Calculated properties

Q: What does r2SCAN with spin–orbit coupling give for LaCo₂SiP (I4mm, #107)?
A: The magnetocrystalline anisotropy energy per unit volume is -1.28 MJ/m³ and the spin magnetization μ₀M is 0.23 T.

Task: estimate the r2SCAN meta-GGA result for a neutral Ag vacancy in AgSbO3 (Fd-3m) (Ag-rich) (remark: Another defect let the crystal relax to a form that is 4 meV per atom lower, so the crystal is unstable at 0 K, and these numbers are for the undistorted form).
Answer: energy of formation with atoms fixed at their unrelaxed positions 1.73 eV

Q: What does r2SCAN meta-GGA give for RbK₂GdV₂O₈ (P3̄m1, #164)?
A: The magnetic moment at the Gd site is 6.85 μB.

Task: estimate the r2SCAN meta-GGA result for the (111) surface of Si11As4 (F-43m) (remark: may be polar).
Answer: γ_surf 1.34 J m-2

Q: What does MS2 give for VRu2Hg (Fm-3m) (at 10 GPa)?
A: The electronic DOS in a window of about ±0.2 eV centered on the Fermi energy is 1.081 states/eV per atom and the average electron speed at the Fermi level is 2.646 10⁵ m/s.

Task: estimate the TM result for ZrCdNAs (R3̄m, #166) (remark: doubtful: it includes the strain energy of another functional's geometry).
Answer: ΔE_f -0.74 eV/atom

Q: What does r2SCAN+rVV10 give for Cs₆InSb₃ (P2₁/m, #11)?
A: The D_calc is 4.71 g/cm^3, the energy relative to competing phases is -45 meV atom⁻¹ and the cohesive energy of the solid is 2.21 eV/atom.

Task: estimate the r2SCAN+rVV10 result for Fr6I2Br3 (C2/m).
Answer: saturation magnetisation μ_0M_s 0.017 T and spin polarization P at the Fermi energy 57 %

Q: What does r2SCAN meta-GGA give for CeCu₄Al₈ (I4/mmm, #139)?
A: The D_calc is 5.10 g/cm^3.

Q: What does DFT (PBEsol) give for Ta2Pd5RuSi4 (I4/mmm) (remark: doubtful: the cell and its end members may not have kept one structure)?
A: The E_mix (ref. TaRu₃Si₂ and TaPd₃Si₂, both P4/mmm) is 19.15 meV atom⁻¹.

Task: estimate the HSE06 hybrid DFT result for CaGa₂O₄ (Fd3̄m, #227).
Answer: calculated VBM–CBM gap 4.55 eV

Q: What does DFT-LDA give for InAg₃ (Pmmm, #47)?
A: The electronic DOS in a window of about ±0.2 eV centered on the Fermi energy is 0.308 states/eV per atom and the average electron speed at the Fermi level is 11.08 10⁵ m/s.

Q: What does r2SCAN+U give for CrHfNbO₆ (P4₂nm, #102)?
A: The Θ_CW is -10 K.

Task: estimate the r2SCAN meta-GGA result for the Y–Li complex (YAl–LiAl) in AlN (remark: the host may rearrange around Li_Al–Y_Al(+1)).
Answer: metastable (+/0) thermodynamic transition level above the valence band edge 0.15 eV

Q: What does r2SCAN meta-GGA give for α-KDyW₂O₈?
A: The volume is 13.1 A^3/atom.

Q: What does r2SCAN+rVV10 give for InAl₂GaO₆ (Cm, #8)?
A: The electron effective mass m* is 0.32 m_0.

Q: What does r2SCAN meta-GGA give for Ca₂CuZn (P4/mmm, #123)?
A: The ΔE_f is -0.10 eV/atom.

Task: estimate the r2SCAN meta-GGA result for Er₃Ni₆Si₂ (Im3̄m, #229).
Answer: shear modulus μ 78.5 GPa, Young's modulus E 197 GPa, ν 0.26, D_calc 9.34 g/cm^3, bulk modulus B 135 GPa and universal elastic anisotropy index 0.22

Q: What does r2SCAN meta-GGA give for Rb₂Cr₂O₇ (C2/c, #15)?
A: The volume is 17.8 A^3/atom.
In experiments on Rb2Cr2O7 (C2/c), the volume is 17.69 Å³/atom (diffraction).

Task: estimate the WC result for NiAs-type PtSn (P63/mmc) (-0.8% biaxial strain in the (11-20) plane).
Answer: calculated VBM–CBM gap 0.00 eV
When unstrained PtSn (B8_1, P63/mmc) is measured, the band gap is 0 eV (a metal, no gap).

Task: estimate the r2SCAN+SOC result for SnSi2 (I4/mmm) (remark: doubtful: it includes the strain energy of another functional's geometry).
Answer: ΔE relative to C2/m 121.6 meV atom⁻¹

Q: What does r2SCAN meta-GGA give for a (100)-oriented surface of CuGa₂AsSe₂ (I4̄m2, #119) (CuGa₂AsSe₂ termination above CuGa₂AsSe₂)?
A: The E_vac − E_F is 4.37 eV.

Task: estimate the HSE06 hybrid DFT result for a Bi atom occupying a Nb site (BiNb) in amorphous Nb₂₈.₅₇O₇₁.₄₃ (at.%) (mean over sites) (remark: this method failed its lab check; a learned potential made the glass; only 1 of 6 sites gave a value).
Answer: U_eff = E(q+1) + E(q−1) − 2E(q) at q = -1 -1.06 eV

Q: What does r2SCAN shifted to the HSE06 gap give for RbPHS₃ (C2/m, #12)?
A: The threshold energy for direct absorption of 1 per micrometer is 4.03 eV, the calculated excess of the optical onset over the energy gap is 0.67 eV, the threshold energy for direct absorption of 10 per micrometer is 4.37 eV, the absorption coefficient at 589 nm from direct transitions is 0.00 per μm and the ideal solar cell efficiency η (thickness L = 0.5 μm, direct absorption) is 0.1 %.

Q: What does r2SCAN+rVV10 give for amorphous Hf60Al20Zr20 oxide (remark: a learned potential made the glass)?
A: The phonon heat capacity C_v(100 K) in the harmonic approximation is 0.129 J/g·K, the phonon heat capacity C_v(150 K) in the harmonic approximation is 0.199 J/g·K, the phonon heat capacity C_v(200 K) in the harmonic approximation is 0.256 J/g·K, the phonon heat capacity C_v(250 K) in the harmonic approximation is 0.299 J/g·K, the phonon heat capacity C_v(300 K) in the harmonic approximation is 0.331 J/g·K and the phonon heat capacity C_v(400 K) in the harmonic approximation is 0.373 J/g·K.

Task: estimate the r2SCAN+rVV10 result for Nb (110) on a RuSi (110) substrate (remark: this method failed a lab check: work of separation).
Answer: ideal work of separation 4.67 J m-2

Task: estimate the r2SCAN meta-GGA result for the H–H complex (Hᵢ–Hᵢ) in 2H-WSe₂.
Answer: (2+/0) thermodynamic transition level above the valence band edge -0.07 eV

Q: What does r2SCAN meta-GGA give for LaP5 (P21/m)?
A: The Pugh's ductility index (B/G) is 1.79, the P-wave velocity V_P is 4.81 km s⁻¹, the transverse sound velocity is 2.72 km s⁻¹, the average sound velocity is 3.03 km s⁻¹, the Debye temperature θ_D is 321 K and the κ_min is 0.72 W/m·K.

Task: estimate the r2SCAN meta-GGA result for a (001)-oriented surface of NbPSe (Immm, #71) (Se termination above Nb).
Answer: mean tensile surface stress (τ_11 + τ_22)/2 3.0 N/m

Task: estimate the r2SCAN+rVV10 result for Ba₅GaBr₅ (C2/m, #12).
Answer: electron occupation of the 5p subshell per barium atom 5.9, occupied Ba 5p band centre relative to E_F -14.80 eV, electron occupation of the 4s subshell per gallium atom 1.6, occupied Ga 4s band centre relative to E_F -5.00 eV, electron occupation of the 4p subshell per gallium atom 3.9 and occupied Ga 4p band centre relative to E_F -0.44 eV

Task: estimate the r2SCAN+rVV10 result for BaAu₂O₄ (112) on a cubic ZnS (110) substrate.
Answer: shortest interfacial contact distance 1.90 Å

Q: What does r2SCAN meta-GGA give for CoPd₆Cu (Fm3̄m, #225)?
A: The electronic density of states at the Fermi level N(E_F) is 1.13 per eV per atom.